Within HSE, La3Tl3S3TeSe2 (Cm) (+3.6% shear strain between [100] and [010]) is found to have a calculated band gap of 2.39 eV.
Within r²SCAN, TiPd14Cu (P4/mmm) is found to have a volume of 14.7 Å³ per atom.
Ge in place of Si at the interface of ScSi(010) on Si(001) (1.69×10¹⁴ per cm²) was studied in r²SCAN (remark: an idealized interface; this method failed its lab check), where its segregation energy (from the interior of Si) equals -0.16 eV, its segregation energy (from the interior of ScSi) equals -0.08 eV and its partition energy (inside ScSi less inside Si) equals -0.09 eV.
Fe4 Mg1 O16 P4 (Pm, #6) was studied in HSE, where its calculated band gap equals 1.18 eV.
single-layer PtS₂ supported on AuAl₂(111) was studied in r2SCAN+rVV10 with HSE06 band edges (remark: the sheet didn't stay whole; this method failed a lab check: a barrier's change between two contacts, against spectra), where its electron barrier equals 1.04 eV and its hole barrier equals 1.61 eV.
Sr2 Zn7 (R3̄m, #166) was studied in r²SCAN, where its resistivity times mean free path along worst axis equals 30.1 ×10⁻¹⁶ Ω m².
A Ge monovacancy (V_Ge) in Ge1 Mg1 O6 Te1 (P3̄1c, #163) was studied in r2SCAN with HSE06 band edges, where its transition level above valence band (-3/-4) equals 4.03 eV and its transition level below conduction band (-3/-4) equals 0.70 eV.
Within r2SCAN+rVV10, Al1 Mg12 Mo1 Te16 Zn2 (I4̄2m, #121) is found to have a formation energy of -0.78 eV per atom.
Bi1 O6 Sc1 Sr2 (R3̄, #148) was studied in HSE, where its calculated band gap equals 3.95 eV.
ordered Ba₀.₅Ca₀.₅Zn (P4/mmm, #123) was studied in r²SCAN, where its volume equals 28.9 Å³ per atom.
Ag1 Bi1 O1 Se1 (P4/nmm, #129) was studied in r²SCAN (remark: without LO-TO splitting), where its highest zone-center phonon frequency equals 411 cm⁻¹.
Ba2 Bi1 Eu1 O6 (P1̄, #2) was studied in r²SCAN, where its electron density of states mass equals 4.3 m_e, its effective density of conduction states at 300 K equals 2.2e+20 per cm³, its distance to the next conduction band of its spin equals 1.48 eV, its hole mass equals 4.1 m_e, its hole density of states mass equals 4.8 m_e and its effective density of valence states at 300 K equals 2.6e+20 per cm³.
olivine-type Cd2GeO4 (Pnma) was studied in GGA-PBE, where its formation energy equals -1.36 eV per atom.
cubic Ti₃Sb was studied in r²SCAN, where its rms displacement along one axis at 0 K (Ti) equals 0.044 Å and its rms displacement along one axis at 0 K (Sb) equals 0.035 Å.
Within HSE, K2PbMnBr6 (R-3) is found to have a calculated band gap of 3.88 eV.
Ag24 Al1 F48 Gd1 Rh6 (P1̄, #2) was studied in HSE, where its calculated band gap equals 2.79 eV.
RaCmCl₅ (C2/c, #15) was studied in HSE, where its calculated least direct gap equals 5.43 eV and its calculated band gap with spin-orbit coupling equals 5.15 eV.
Within r2SCAN+rVV10, Bi1 Mg3 Sb1 (P1̄, #2) is found to have a mean electron effective mass of 0.37 electron masses.
Within r2SCAN+rVV10 with HSE06 band edges, ZrNCl/antimonene bilayer (remark: this method failed a lab check: barrier for holes) is found to have a hole barrier from the lower sheet into the upper of 2.57 eV.
Within r²SCAN, defect chalcopyrite CdGa₂Se₄ is found to have a density of 5.16 g/cm³, an energy above competing phases of -19 meV/atom and a cohesive energy of 3.16 eV/atom. Experiment gives CdGa2Se4 (I-4) a density of 5.34 g/cm³ (thiogallate type (defect chalcopyrite)).
Ag1 Ca1 Sr1 (Pnma, #62) was studied in r²SCAN, where its resistivity times mean free path along worst axis equals 27.2 ×10⁻¹⁶ Ω m².
CaY2Zn (P4mm) was studied in r²SCAN, where its calculated band gap equals 0.00 eV.
chalcopyrite MgSiAs₂ was studied in DD-r2SCANH, where its calculated band gap equals 1.95 eV. Experimentally, it has a band gap of 1.83 eV.
Within r²SCAN, Mo8Ru (I4/mmm) is found to have a formation energy of 0.07 eV per atom.